* SrFe3(P2O7)2(100) slab (space group P2_1/c), outermost layer half a layer of FeO2, subsurface O, from the bulk band edges: HSE06 E_vac − E_VBM 6.67 eV
* RbHgBrF2 (space group P2_1/m): r²SCAN+rVV10 ΔHf -1.82 eV atom⁻¹
* Ni6Cu5As (space group Immm): r2SCAN lightness (L*) 82, a* (CIELAB colour) 0.00, b* coordinate in CIELAB colour space 6, chroma C* 6
* SrRhZn4 (space group Pmma): r2SCAN closest Rh–Zn contact distance 2.44 Å, closest Sr–Rh contact distance 2.96 Å
* C6H8N2O2 (space group P2_1/c), external pressure of 4.5 GPa: r²SCAN+D3(BJ) a-axis length 3.578 Å, lattice parameter b 8.579 Å, length of lattice vector c 8.466 Å, crystal density 1.814 g/cm³, mean nearest-neighbor separation 1.159 Å, minimum first-shell coordination distance d_min of C 1.080 Å; vs observed: C6H8N2O2 (P21/c): a = 3.997, b = 8.918, c = 8.925 Å (single crystal, 173 K, single-crystal X-ray diffraction, on the paper's own axes)
* Sn2VF6 (space group C2/m): r²SCAN+U+rVV10 absolute local spin moment on V including SOC 2.23 Bohr magnetons
* WIrCo2 (space group Cmcm), biaxially strained by +1.6% in the (010) plane: r2SCAN mean density of states in a window of roughly ±0.2 eV centred on EF 0.492 states/eV per atom, near-EF spin polarization 14.65 %, largest on-site spin moment 1.039 Bohr magnetons
* MnCo3Ga4 (space group P4/mmm), (110) surface, 9.9 Å film: PBEsol net magnetization 0.37 Bohr magnetons per atom